r2SCAN+rVV10 shifted to the HSE06 gap predicts that ordered Mg<sub>0.5</sub>Cd<sub>0.5</sub>Te (space group Pmn2<sub>1</sub>, No. 31) has an a-axis refractive index at 589 nm of 2.69, a refractive index along the b axis at 589 nm of 2.67 and a refractive index at 589 nm for light polarized along c of 2.68.

r2SCAN gives LaZn<sub>2</sub>In<sub>2</sub> (space group I4/mmm, No. 139) a real dielectric function ε<sub>1</sub>(633 nm) of -1.5 and an imaginary part of the dielectric function at 633 nm of 26.

r2SCAN gives Ba3Ga3N5 (space group C2/c) a frequency of the strongest IR mode of 428 cm^-1, a highest infrared intensity among the vibrational modes of 2737 km/mol, a total IR intensity of 10882 km/mol and a highest longitudinal-optic (LO) polar mode frequency of 682 cm^-1.

r2SCAN gives a (111) slab of ceria (CeO<sub>2</sub>) (space group Fm-3m, No. 225) (terminated by O over Ce) a directionally averaged tensile surface stress of 3.6 N/m.

r2SCAN gives K<sub>3</sub>Ba<sub>2</sub>PuO<sub>6</sub> (space group C2/m, No. 12) a net spin moment of 0.0 μB per atom.

r2SCAN predicts that ScTa4S8 (space group P63/mmc) has an unscreened Drude plasma frequency ħω_p of 2.14 eV, a minimum unscreened ħω_p over polarizations of 1.21 eV, a lowest plasmon frequency of 21.28 eV, a solar absorptance of an opaque sample of 68 %, a fraction of daylight transmitted by a 10-nm-thick film of 46 % and a hyperbolic spectral bandwidth Δ(ħω) of 0.21 eV.

r2SCAN+rVV10 gives AgIn<sub>2</sub>PSe<sub>2</sub> (space group I-4m2, No. 119) (remark: without LO-TO splitting) a highest Γ-point phonon frequency of 317 cm^-1.

r2SCAN with HSE06 band edges predicts that C<sub>O</sub> in Tm<sub>6</sub>UO<sub>12</sub> (space group R-3, No. 148) (Wyckoff position 18f (0.03, 0.2, 0.89), at the chemical potential limit most favorable to the defect) (remark: further charges may be stable) has an E<sub>form</sub> at the VBM (q = +4) of -4.13 eV, an E<sub>form</sub> at the VBM (q = +3) of -2.33 eV and an E<sub>form</sub> at the VBM (q = +1) of 2.67 eV.

PET-OMat-S (machine-learned potential) gives Cr<sub>Mg</sub> in zinc-blende MgSe (1 in every 27 substituted) an energy of substitution of 2.6 eV.

r2SCAN+rVV10 predicts that Rb<sub>2</sub>NaZnCl<sub>5</sub> (space group Cmc2<sub>1</sub>, No. 36) has an electron density-of-states effective mass of 0.62 m_e, a N<sub>c</sub> at 300 K of 1.2e+19 per cm³, a splitting between the lowest and second-lowest conduction bands of 0.31 eV, an effective mass (holes) of 3.7 m_e, a valence band DOS mass of 5.9 m_e and a 300 K effective density of valence-band states N<sub>V</sub> of 3.6e+20 per cm³.

r2SCAN gives Hf4MnZn3 (space group P4/mmm) a CIELAB lightness L* of 78, a CIELAB red-green coordinate a* of 2, a CIELAB b* of 2 and a CIELAB chroma C* of 2.

HSEsol predicts that Heusler Ni<sub>2</sub>TiGa has an a of 5.779 Å. When it is measured, a = 5.88 Å (diffraction).

PBEsol predicts that Cr<sub>3</sub>Au<sub>5</sub> (space group Cmmm, No. 65) (+1.5% equibiaxial strain in (001)) (remark: not the ground state) has a mean atomic volume of 17 A^3/atom.

r2SCAN predicts that the (112) surface of CaZn2AlSi (space group Imm2) has a r2SCAN-calculated energy of nondissociative adsorption of CH<sub>4</sub> of -0.15 eV.

r2SCAN+U gives FrMn<sub>2</sub>F<sub>6</sub> (space group Fd-3m, No. 227) a magnitude of the Mn spin magnetic moment with spin-orbit coupling of 3.87 μ_B and a net spin magnetisation including spin-orbit coupling of 9.00 μB per formula unit.

r2SCAN gives Dy<sub>2</sub>AuAl<sub>6</sub>Si<sub>4</sub> (space group R-3m, No. 166) (remark: 4f levels left out) a calculated band gap including spin-orbit coupling of 0.00 eV.

r2SCAN+rVV10 predicts that Ba<sub>2</sub>PrPaS<sub>6</sub> (space group P2<sub>1</sub>/c, No. 14) has a mean atomic volume of 29 A^3/atom.

r2SCAN gives Ca<sub>6</sub>Zn<sub>2</sub>Sn (space group Immm, No. 71) a calculated energy band gap of 0.0 eV.

r2SCAN predicts that wakefieldite (YVO<sub>4</sub>) (+1% [001] uniaxial strain) (remark: without LO-TO splitting) has a highest Γ-point phonon frequency of 912 cm^-1. As measured, unstrained YVO4 (I41/amd) has a highest zone-centre phonon of 891 cm⁻¹ (powder, FT-Raman).

r2SCAN gives Mg2Pd9Au (space group P4/mmm) a ΔH<sub>f</sub> of -0.3 eV atom⁻¹.

mBEEF gives Mo<sub>Zr</sub> (site 1 of 2) in HfZr<sub>2</sub>TiN<sub>4</sub> (space group P4mm, No. 99) (1 in every 8 substituted) (remark: doubtful: it includes the strain energy of another functional's geometry) an energy of substitution of 3.2 eV.

MS1 gives ZnV2O4 (space group R3m) (no spin) a density of states N(E) averaged over approximately E<sub>F</sub> ± 0.4 eV of 0.446 states/eV per atom.

r2SCAN predicts that MnFe3Te4 (space group Cm) (at 300 K) has a cubic anharmonic force as a percentage of the harmonic force at classical thermal displacements of 23, a four-phonon scattering as a percentage of all scattering of heat-carrying phonons of 12 and a percentage contribution of tunneling to thermal conductivity of 2.

HSE06 + spin-orbit coupling predicts that In<sub>0.3125</sub>Ga<sub>0.6875</sub>P/In<sub>0.4375</sub>Al<sub>0.5625</sub>P on a (001) GaAs substrate has a conduction band offset ΔE<sub>c</sub> (positive if lower in In<sub>0.3125</sub>Ga<sub>0.6875</sub>P) of -0.155 eV, a valence band offset ΔE<sub>v</sub> (positive if lower in In<sub>0.4375</sub>Al<sub>0.5625</sub>P) of 0.371 eV, a calculated band gap of In<sub>0.3125</sub>Ga<sub>0.6875</sub>P of 1.960 eV and a calculated band gap of In<sub>0.4375</sub>Al<sub>0.5625</sub>P of 2.177 eV.